Calculated properties

Compound; Symmetry; System; expt.; Functional; Volume [Å^3/atom]
Y2Co6Al3B; P-6m2; -1% uniaxial strain along [0001]; -; GGA-PBEsol; 13.4
LiIn₂VCl₆; R-3m, no. 166; -; -; r2SCAN+U; 24.0
hexagonal close-packed ruthenium; -; +1.5% uniaxial strain parallel to [11-20]; unstrained Ru (P63/mmc): volume 13.57 Å³/atom (diffraction); EAM (force field); 13.9
Rb₃LiCu₂F₉; P-3m1, no. 164; -; -; r²SCAN; 13.4
NiPdSi; P4/nmm, no. 129; -; -; MACE-MPA-0 (machine-learned potential); 14.1
fluorine; Cmce, no. 64; under 1 GPa; -; r2SCAN+D3(BJ); 12.6
La2RuC4; Ibam; -; -; r²SCAN; 15.8
ordered Hf₂In₀.₅Al₀.₅C; P-6m2, no. 187; -; -; r²SCAN; 17.1
Ge8Te7Se; R3m; -; -; r2SCAN+rVV10; 26.8
Zr₄TaN₄; I4/m, no. 87; -; -; BEEF-vdW; 13.1
Tl₂CaSnCl₆; R3, no. 146; -; -; r2SCAN+rVV10; 30.2
Ir₅Si; Cmmm, no. 65; -; -; HSE; 13.7